Calculated properties

1. Cd₄Se₃S (space group Cm, No. 8): GGA-PBEsol mean linear thermal expansion coefficient at 300 K 2.855 10⁻⁶/K, mean Grüneisen parameter at 300 K 0.321, heat capacity at constant pressure at 300 K 190.96 J/(mol K), entropy at 298.15 K 333.60 J/(mol K)
2. rock salt NbC (space group Fm3̄m, No. 225), at p = 6 GPa: LDA mean linear thermal expansion coefficient at 300 K 4.820 10⁻⁶/K, mean Grüneisen parameter at 300 K 1.835, heat capacity at constant pressure at 300 K 36.60 J/(mol K), entropy at 298.15 K 33.32 J/(mol K); vs lab value: NbC (Fm-3m) at ambient pressure: heat capacity 36.8 J/(mol K) (298 K), standard entropy 35.4 J/(mol K) (298 K); NbC (face-centred cubic, Fm-3m) at ambient pressure: linear thermal expansion coefficient 6.65 10⁻⁶/K
3. LaYS₂ (space group P4/mmm, No. 123): GGA-PBEsol mean linear thermal expansion coefficient at 300 K 10.91 10⁻⁶/K, mean Grüneisen parameter at 300 K 1.806, heat capacity at constant pressure at 300 K 95.40 J/(mol K), entropy at 298.15 K 127.80 J/(mol K)
4. rock salt YAs: PET-OMAD-S (machine-learned potential) mean linear thermal expansion coefficient at 300 K 8.870 10⁻⁶/K, mean Grüneisen parameter at 300 K 1.364, heat capacity at constant pressure at 300 K 48.10 J/(mol K), entropy at 298.15 K 68.22 J/(mol K)
5. CsCl-type IrAl, at p = 2.5 GPa: GGA-PBEsol mean linear thermal expansion coefficient at 300 K 7.286 10⁻⁶/K, mean Grüneisen parameter at 300 K 2.041, heat capacity at constant pressure at 300 K 45.18 J/(mol K), entropy at 298.15 K 53.60 J/(mol K)
6. KF (space group Fm3̄m, No. 225): GGA-PBE mean linear thermal expansion coefficient at 300 K 36.33 10⁻⁶/K, mean Grüneisen parameter at 300 K 1.630, heat capacity at constant pressure at 300 K 50.02 J/(mol K), entropy at 298.15 K 68.98 J/(mol K); vs lab value: linear thermal expansion coefficient 31.2 10⁻⁶/K (rocksalt, 293 K), Grüneisen parameter 1.45 (298.15 K, thermodynamic), heat capacity 49 J/(mol K) (300 K), standard entropy 66.6 J/(mol K) (298.15 K, evaluated compilation)
7. gamma-CuI (space group F4̄3m, No. 216): GGA-PBEsol mean linear thermal expansion coefficient at 300 K 12.72 10⁻⁶/K, mean Grüneisen parameter at 300 K 1.267, heat capacity at constant pressure at 300 K 49.22 J/(mol K), entropy at 298.15 K 88.52 J/(mol K); vs lab value: linear thermal expansion coefficient 19.2 10⁻⁶/K, heat capacity 54.06 J/(mol K) (powder, 298.15 K, low-temperature data of King et al.), standard entropy 96.7 J/(mol K) (298.15 K, evaluated compilation)
8. L12 PdCu3 (space group Pm-3m): PET-OMAD-S (machine-learned potential) mean linear thermal expansion coefficient at 300 K 13.92 10⁻⁶/K, mean Grüneisen parameter at 300 K 2.143, heat capacity at constant pressure at 300 K 97.04 J/(mol K), entropy at 298.15 K 133.48 J/(mol K)
9. alpha-Sn (space group Fd3̄m, No. 227): PET-OMAD-S (machine-learned potential) mean linear thermal expansion coefficient at 300 K 4.915 10⁻⁶/K, mean Grüneisen parameter at 300 K 0.535, heat capacity at constant pressure at 300 K 24.22 J/(mol K), entropy at 298.15 K 45.04 J/(mol K); vs lab value: linear thermal expansion coefficient 5.3 10⁻⁶/K (α), heat capacity 25.77 J/(mol K) (grey, 298.15 K), standard entropy 44.73 J/(mol K) (gray tin, 298 K); Sn (I41/amd): Grüneisen parameter 2.01 (298 K)
10. NaH (space group Fm-3m): GGA-PBEsol (remark: doubtful) mean linear thermal expansion coefficient at 300 K 35.05 10⁻⁶/K, mean Grüneisen parameter at 300 K 1.227, heat capacity at constant pressure at 300 K 35.60 J/(mol K), entropy at 298.15 K 38.08 J/(mol K); vs lab value: linear thermal expansion coefficient 64 10⁻⁶/K (300 to 673 K), heat capacity 36.39 J/(mol K) (298 K), standard entropy 40 J/(mol K) (298.15 K, evaluated compilation)
11. rock salt YS: LDA mean linear thermal expansion coefficient at 300 K 10.01 10⁻⁶/K, mean Grüneisen parameter at 300 K 1.742, heat capacity at constant pressure at 300 K 46.64 J/(mol K), entropy at 298.15 K 58.14 J/(mol K)
12. LuTi₃H₈ (space group Pm3̄m, No. 221): GGA-PBEsol mean linear thermal expansion coefficient at 300 K 5.441 10⁻⁶/K, mean Grüneisen parameter at 300 K 1.038, heat capacity at constant pressure at 300 K 117.38 J/(mol K), entropy at 298.15 K 126.2 J/(mol K)
13. ZrNbC₂ (space group P4/mmm, No. 123): PET-OMAD-S (machine-learned potential) mean linear thermal expansion coefficient at 300 K 6.550 10⁻⁶/K, mean Grüneisen parameter at 300 K 1.854, heat capacity at constant pressure at 300 K 75.52 J/(mol K), entropy at 298.15 K 68.92 J/(mol K)
14. InP: GGA-PBEsol mean linear thermal expansion coefficient at 300 K 4.320 10⁻⁶/K, mean Grüneisen parameter at 300 K 0.587, heat capacity at constant pressure at 300 K 45.30 J/(mol K), entropy at 298.15 K 64.60 J/(mol K); vs lab value: linear thermal expansion coefficient 4.56 10⁻⁶/K (300 K, handbook value), Grüneisen parameter 0.6 (high-temperature value, thermal expansion), heat capacity 47 J/(mol K) (300 K, calorimetry), standard entropy 59.8 J/(mol K) (298.15 K, evaluated compilation)
15. rock salt BaO: GGA-PBEsol mean linear thermal expansion coefficient at 300 K 15.10 10⁻⁶/K, mean Grüneisen parameter at 300 K 1.903, heat capacity at constant pressure at 300 K 48.18 J/(mol K), entropy at 298.15 K 71.98 J/(mol K); vs lab value: linear thermal expansion coefficient 17.8 10⁻⁶/K (cubic), Grüneisen parameter 1.56, heat capacity 47.3 J/(mol K) (298.15 K), standard entropy 70.2 J/(mol K) (298 K)
16. antifluorite Na₂O: GGA-PBEsol mean linear thermal expansion coefficient at 300 K 25.94 10⁻⁶/K, mean Grüneisen parameter at 300 K 1.452, heat capacity at constant pressure at 300 K 69.15 J/(mol K), entropy at 298.15 K 75.09 J/(mol K); vs lab value: heat capacity 71.43 J/(mol K) (298.15 K), standard entropy 75.06 J/(mol K) (298.15 K)
17. RbKF₂ (space group P4/mmm, No. 123): GGA-PBE mean linear thermal expansion coefficient at 300 K 38.43 10⁻⁶/K, mean Grüneisen parameter at 300 K 1.710, heat capacity at constant pressure at 300 K 101.68 J/(mol K), entropy at 298.15 K 155.40 J/(mol K)
18. chalcopyrite LiGaTe₂: PET-OMAD-S (machine-learned potential) mean linear thermal expansion coefficient at 300 K 16.65 10⁻⁶/K, mean Grüneisen parameter at 300 K 1.053, heat capacity at constant pressure at 300 K 94.40 J/(mol K), entropy at 298.15 K 154.08 J/(mol K); vs lab value: linear thermal expansion coefficient 9.8 10⁻⁶/K (chalcopyrite, 303 to 563 K, variable-temperature powder XRD)
19. LuRu (space group Pm3̄m, No. 221): GGA-PBEsol mean linear thermal expansion coefficient at 300 K 9.263 10⁻⁶/K, mean Grüneisen parameter at 300 K 1.686, heat capacity at constant pressure at 300 K 50.36 J/(mol K), entropy at 298.15 K 80.36 J/(mol K)
20. MgTe (space group Cmc2₁, No. 36): GGA-PBEsol mean linear thermal expansion coefficient at 300 K 2.685 10⁻⁶/K, mean Grüneisen parameter at 300 K 0.252, heat capacity at constant pressure at 300 K 47.00 J/(mol K), entropy at 298.15 K 78.42 J/(mol K); vs lab value: MgTe (hexagonal, P63mc): standard entropy 74.5 J/(mol K) (298 K)
21. rock salt SrO, at p = 6 GPa: PET-OMAD-S (machine-learned potential) mean linear thermal expansion coefficient at 300 K 8.035 10⁻⁶/K, mean Grüneisen parameter at 300 K 1.246, heat capacity at constant pressure at 300 K 44.82 J/(mol K), entropy at 298.15 K 52.76 J/(mol K); vs lab value: SrO (Fm-3m) at ambient pressure: Grüneisen parameter 1.74, heat capacity 45 J/(mol K) (298 K), standard entropy 54.4 J/(mol K) (298.15 K, evaluated compilation); SrO (NaCl type, Fm-3m) at ambient pressure: linear thermal expansion coefficient 13.5 10⁻⁶/K
22. niningerite (MgS), at p = 15 GPa: GGA-PBEsol mean linear thermal expansion coefficient at 300 K 7.552 10⁻⁶/K, mean Grüneisen parameter at 300 K 1.322, heat capacity at constant pressure at 300 K 42.82 J/(mol K), entropy at 298.15 K 41.42 J/(mol K); vs lab value: MgS (Fm-3m) at ambient pressure: heat capacity 45.6 J/(mol K) (298.15 K, evaluated compilation); MgS (cubic, Fm-3m) at ambient pressure: linear thermal expansion coefficient 14.6 10⁻⁶/K; MgS (niningerite, Fm-3m) at ambient pressure: standard entropy 50.3 J/(mol K) (298.15 K)
23. rock-salt CaS (space group Fm-3m): GGA-PBEsol mean linear thermal expansion coefficient at 300 K 13.43 10⁻⁶/K, mean Grüneisen parameter at 300 K 1.459, heat capacity at constant pressure at 300 K 46.78 J/(mol K), entropy at 298.15 K 55.70 J/(mol K); vs lab value: linear thermal expansion coefficient 14.7 10⁻⁶/K (273 to 1123 K), heat capacity 47.4 J/(mol K) (single crystal, 298 K), standard entropy 56.5 J/(mol K) (B1, 298 K)
24. MgO: GGA-PBEsol mean linear thermal expansion coefficient at 300 K 10.75 10⁻⁶/K, mean Grüneisen parameter at 300 K 1.574, heat capacity at constant pressure at 300 K 37.70 J/(mol K), entropy at 298.15 K 27.40 J/(mol K); vs lab value: linear thermal expansion coefficient 13.5 10⁻⁶/K (approximate), Grüneisen parameter 1.52 (295 K, from measured expansion), heat capacity 8.94 cal/(mol K) (periclase, 298 K), standard entropy 6.44 cal/(mol K) (periclase, 298 K)